Table 5. First electron affinity of some elements
Element	EA (kJ/mol)
Sb	101
Pb	34
Zr	42
Br	325
Nd	9.4
Fe	15
Th	59
Cl	349
Au	223
Si	134